First-principles data

compound & symmetry & case & method & remark & result & observed \\
\hline
monoclinic Er$_2$Na$_2$B$_2$TeO$_{10}$ & P2$_1$/c & - & r2SCAN & - & stiffness coefficient c$_{44}$ 49.1 GPa; stiffness coefficient c$_{55}$ 46.0 GPa; stiffness coefficient c$_{66}$ 50.3 GPa; stiffness coefficient c$_{15}$ -3.2 GPa; stiffness coefficient c$_{25}$ 9.2 GPa; stiffness coefficient c$_{35}$ -35.6 GPa & - \\
CuSbF7 & Imma & - & r²SCAN+U & - & formation enthalpy -2.3 eV per atom & - \\
orthorhombic Ga$_2$MnAsO$_8$ & Cmmm & - & r²SCAN+U & - & saturation magnetization 0.24 T; spin polarisation at the Fermi level 57 % & - \\
orthorhombic PtHo & Pnma & - & r2SCAN & - & plasma energy ħω_p along a 4.2 eV; b-axis plasma energy 4.6 eV; ħω_p,c 3.3 eV & - \\
Ni20Al3B6 & Fm-3m & - & r2SCAN & - & absorptive part of the interband relative permittivity at 3 eV 13; absorptive part of the interband relative permittivity at 5 eV 6.4 & - \\
hexagonal MoW$_3$Te$_2$Se$_6$ & P$\bar{6}$m2 & T/K = 600 & r²SCAN+rVV10 & - & median speed of heat-carrying phonons along the highest-κ direction 2.1 km/s; median lifetime of phonons carrying heat along the best-conducting direction 21 ps & - \\
α-quartz SiO$_2$ & - & $\mathrm{N_{O}}$ & r²SCAN with HSE06 band edges & - & unpaired-spin count for q = +1 2; unpaired-spin count for q = 0 1; unpaired-spin count for q = -1 0.00 & - \\
monoclinic Zn$_3$Pd$_2$Hf$_2$ & C2/m & - & r2SCAN & - & calculated E$_g$^SOC 0.00 eV & - \\
tetragonal PtMgSc$_2$ & P4/mmm & - & r2SCAN & - & cell volume per atom 20 Å³/atom & - \\
C15b Ni$_5$Zr & - & - & BEEF-vdW & - & formation enthalpy -0.3 eV per atom & formation enthalpy = -210 kJ/mol \\
Al2Te3 & I41md & - & HSE06 & - & density ρ 4.045 g/cm3; average nearest-neighbour interatomic distance 2.601 Å; a 7.737 Å; unit-cell edge length c 11.98 Å; mean radius of the first coordination shell around the tellurium site 2.640 Å & Al2Te3 (disordered-vacancy wurtzite type, P63mc): density = 4.54 g/cm³ \\
LaMgGaTe4 & I-4 & - & r²SCAN+rVV10 & - & K$_0$ 37 GPa & - \\
Nb12ZnSn3 & Pmmm & - & r2SCAN & - & absorptive part of the interband relative permittivity at 3 eV 20; absorptive part of the interband relative permittivity at 5 eV 9.9 & - \\
Cu3AsS4 & Pmn21 & - & r²SCAN+rVV10 & - & magnetic moment 0.0 Bohr magnetons per atom & - \\
TlHfTaO6 & P42nm & - & r2SCAN & - & hull distance 50 meV/atom; atomisation energy per atom 6.37 eV per atom; density ρ 9.45 g/cm3; heat of formation with spin-orbit effects included -2.639 eV per atom & - \\
tetragonal Ga$_2$VTa$_2$ & P4/mbm & - & r2SCAN & - & tantalum electric field gradient (V$_{zz}$) 4.66 ×10²¹ V/m²; η$_Q$(Ta) 0.11; magnitude of the Ta quadrupole coupling constant 357 MHz; highest pure quadrupole resonance frequency of tantalum 76.5 MHz; vanadium electric field gradient (V$_{zz}$) 1.38 ×10²¹ V/m²; η$_Q$(V) 0.00 & - \\
vacancy-ordered double perovskite PtRb$_2$Cl$_6$ & Fm$\bar{3}$m & ε$_{biax}$ = -0.5% in the (001) plane & r2SCAN & without LO-TO splitting & ω$_{max}$(Γ) 339 1/cm & - \\
hexagonal CoK$_6$Se$_4$ & P6$_3$mc & (10$\bar{1}$0) face, terminated by K over 2 K, from the bulk band edges & r²SCAN+rVV10 & - & E$_{vac}$ − E$_{CBM}$ 0.9 eV & - \\
orthorhombic In$_9$Ni$_4$Nd$_{11}$ & Cmmm & - & r2SCAN & - & G 31 GPa; E-modulus 80 GPa & - \\
GdYO3 & Pnma & - & r²SCAN shifted to the HSE06 gap & - & optical absorption edge at 1 μm⁻¹ (direct transitions only) 5.96 eV; calculated onset–gap separation (E$_{onset}$ − E$_{gap}$) 0.25 eV; optical absorption edge at 10 μm⁻¹ (direct transitions only) 6.28 eV; α at 589 nm (direct transitions only) 0.00 per μm; theoretical maximum power conversion efficiency of a 0.5 μm thick solar cell from direct absorption 0.0 % & - \\
RuPSe & P21/c & Ru vacancy & r²SCAN with HSE06 band edges & further charges may be stable & FWHM at 300 K of the luminescence from electron capture by a centre of charge +1 0.18 eV & - \\
orthorhombic UMnKS$_3$ & Cmcm & - & r2SCAN & - & potassium electric field gradient (V$_{zz}$) -0.39 ×10²¹ V/m²; η$_Q$(K) 0.43; magnitude of the K quadrupole coupling constant 0.573 MHz; highest pure quadrupole resonance frequency of potassium 0.295 MHz; manganese electric field gradient (V$_{zz}$) -4.85 ×10²¹ V/m²; η$_Q$(Mn) 0.06 & - \\
beta-Si$_3$N$_4$ & - & ($\mathrm{V_{N}}$–$\mathrm{Al_{Si}}$) defect complex & HSE06 & - & net spin moment at charge +2 0 Bohr magnetons; net spin moment at charge 0 0 Bohr magnetons; net spin moment at charge -1 1 Bohr magnetons; net spin moment at charge -2 0 Bohr magnetons & - \\
orthorhombic CdNa$_2$S$_2$ & Ibam & - & HSE06 & - & calculated min. direct gap 2.75 eV & - \\